Calculated properties

[PBEsol] MgInGa4S8 (space group No. 216), -1% [111] uniaxial strain: wavenumber of the lowest-lying optical phonon at the Brillouin zone centre (negative if imaginary) = 65.33 1/cm
[HSE06] GaP (gallium(III) phosphide), interstitial Ta (Ta_i) diffusion, zinc-blende, q=+2, unpaired electrons: 3 (remark: If the spin changes on the way, to 1 unpaired electrons, the barrier in r2SCAN could be as low as 1.89 eV; If the spin changes on the way, to 1 unpaired electrons, the barrier in HSE06 could be as low as 2.06 eV): migration barrier in all three dimensions = 2.25 eV
[HSE06] TlCr2RhO8 (space group P-3m1): computed E_g^dir = 2.63 eV, computed E_gap with SO coupling = 2.40 eV, computed lowest direct energy gap with spin–orbit effects = 2.61 eV
[HSE06] wurtzite gallium(III) nitride, (Sc_Ga–P_N) defect complex (remark: P_N–Sc_Ga(+6) can rearrange into a lower defect; P_N–Sc_Ga(+6) may not be converged): charge-state transition level (6+/+) referenced to the VBM = 0.08 eV, charge-state transition level (6+/+) under the CBM = 3.12 eV
[r²SCAN] Ba6Sr2RhPt (space group Fm-3m): ε_2 at 0.5 eV excluding the intraband (Drude) term = 36, ε_2 at 0.75 eV excluding the intraband (Drude) term = 25, ε_2 at 1 eV excluding the intraband (Drude) term = 20, ε_2 at 1.25 eV excluding the intraband (Drude) term = 19, ε_2 at 1.5 eV excluding the intraband (Drude) term = 13, ε_2 at 2 eV excluding the intraband (Drude) term = 12
[HSE06] SrGeO3 (strontium germanate) (space group No. 2): computed E_g^dir = 5.25 eV [measured: SrGeO3 (cubic perovskite, Pm-3m): smallest direct gap 3.5 eV]
[r2SCAN+rVV10] Mg2Ga2SeS4 (space group P-3m1): r2SCAN BTE mean free path Λ_50 at 50% thermal conductivity accumulation at 300 K = 43.0 nm, proportion of heat-carrying phonon scattering due to four-phonon interactions in an r2SCAN BTE calculation at 300 K = 6.4 %
[r²SCAN] AgZn2InS4 (space group No. 121): Ag c-axis RMS displacement at 298 K = 0.146 Å, 298 K rms displacement ⟨u_⊥c²⟩^(1/2) of silver atoms = 0.157 Å, Zn c-axis RMS displacement at 298 K = 0.115 Å, 298 K rms displacement ⟨u_⊥c²⟩^(1/2) of zinc atoms = 0.114 Å, In c-axis RMS displacement at 298 K = 0.098 Å, 298 K rms displacement ⟨u_⊥c²⟩^(1/2) of indium atoms = 0.110 Å
[rVV10] Al4Se4BrClI2 (space group P1): bulk modulus = 16 GPa
[r²SCAN] AgScPt2Ga2 (space group P-3m1): volumetric mass density = 11.44 g/cc, mean nearest-neighbor separation = 2.656 Å, a-axis length = 4.375 Å, unit-cell edge length c = 5.979 Å, average nearest-neighbor distance at the 14-coordinate Ag site = 2.909 Å
[r²SCAN] ordered Sn0.375Si0.125Ge0.5 (space group No. 8), 0.5 GPa: wavenumber of the lowest-lying optical phonon at the Brillouin zone centre (negative if imaginary) = 37.68 1/cm
[r²SCAN] Pd4Pt4Sn (space group No. 139): optical absorption per unit volume of a small spherical particle in water between 400 and 700 nm = 16 μm²/μm³, optical absorption per unit volume of a small spherical particle in water between 700 and 1350 nm = 3.3 μm²/μm³
[GAM] LaCo2P (space group No. 65), ferromagnetic order (remark: doubtful: it includes the strain energy of another functional's geometry): enthalpy of formation = -0.30 eV/atom
[r2SCAN+rVV10] CsRbAsH (space group No. 8): nearest-neighbour bond length d(As–H) = 1.55 Å, nearest-neighbour bond length d(Rb–H) = 3.06 Å, nearest-neighbour bond length d(Cs–H) = 3.21 Å
[r²SCAN] Ir2CuInB (space group No. 123): DOS at E_F with SOC = 0.20 per eV per atom
[r²SCAN] anti-ThCr2Si2-type Ce2BiO2 (space group No. 139): volume per atom = 21.9 Å³/atom [measured: volume 22.35 Å³/atom (diffraction)]